Calculated properties

formula & symmetry & case & theory & V/N [Å^3/atom] & measured \\
\hline
As3Au5Ge2 & P21 & - & r²SCAN+rVV10 & 20.6 & - \\
AuBa2Si & R3m & - & PET-OMAD-S (machine-learned potential) & 38.1 & - \\
C4H5F3O3 & P-1 & 1.5 GPa & PET-OMat-S+D3(BJ) (machine-learned potential) & 9.0 & C4H5F3O3 (P-1) at ambient pressure: volume 9.98 Å³/atom (100 K, diffraction) \\
LiMo2O6 & R3 & - & r²SCAN+rVV10 & 11.1 & - \\
As2Cr3Fe3Ge & P-62m & - & DFT (r2SCAN) & 14.2 & - \\
Au6LiAg & Cmmm & +1.5% uniaxial strain along [010] & BEEF-vdW & 18.1 & - \\
lonsdaleite germanium & - & - & DFT-LDA & 22.3 & Ge (Fd-3m): volume 22.64 Å³/atom (298 K, diffraction) \\
In5As4Sb & I-4 & - & PET-OMat-S (machine-learned potential) & 30.9 & - \\